First-principles data

LDA predicts that the Pt-Al compound Pt8Al (I4/mmm) (under uniaxial strain of -3% in the [001] direction) has a density of states within about 0.2 eV of the Fermi level of 0.886 states/eV per atom, an energy relative to the unstrained cell of 6.088 meV/atom and a uniaxial stress, positive in tension of -4.250 GPa.
r²SCAN gives Tm6Cu16Al7 (Fm-3m) (remark: 4f levels left out) a calculated band gap of 0.00 eV.
HSE gives the Ba-Ir-Ni compound BaIr2Ni (R3m) a lowest optical phonon at the zone centre (negative if imaginary) of 45.12 cm⁻¹.
GGA-PBEsol predicts that Cr3Sr2As2O2 (I-4m2) (remark: without LO-TO splitting) has a top optical phonon of 501 cm⁻¹.
r2SCAN+U+rVV10 predicts that the cesium nickel iodide CsNiI3 (P6_3/mmc) (evaluated at temperature T = 300 K) has a frequency below which heat is carried in 100 nm grains (50%) of 31 cm-1 and a frequency below which heat is carried in 100 nm grains (90%) of 86 cm-1.
r2SCAN+rVV10 with HSE06 band edges gives antisite S on the Se sublattice in Mg4TeSe2S (P-4m2) (in the growth regime where the defect forms most readily) a formation energy with Fermi level at valence band top (charge +1) of 0.13 eV, a formation energy with Fermi level at valence band top (charge 0) of 0.17 eV and a formation energy with Fermi level at valence band top (charge -1) of 3.78 eV.
r2SCAN shifted to the HSE06 gap predicts that Mg3N2 (R-3c) has a refractive index at long wavelengths of 2.24, an electronic permittivity of 5.02, a refractive index at 589 nm of 2.40, a birefringence at long wavelengths of 0.144, a birefringence at 589 nm of 0.248 and an onset of direct absorption at 1 per μm of 2.37 eV. In the lab, Mg3N2 (Ia-3) shows a refractive index of 2.3 (film, at 886 nm, spectroscopic ellipsometry).
PBE0 gives MnWO4 (P2/c) a lattice constant a of 4.825 Å, a lattice constant b of 5.788 Å, a lattice constant c of 4.981 Å and a cell angle β of 91.12 degrees. When it is measured, a = 4.823, b = 5.753, c = 4.992 Å (monoclinic wolframite, 1.5 K, diffraction, on the paper's own axes).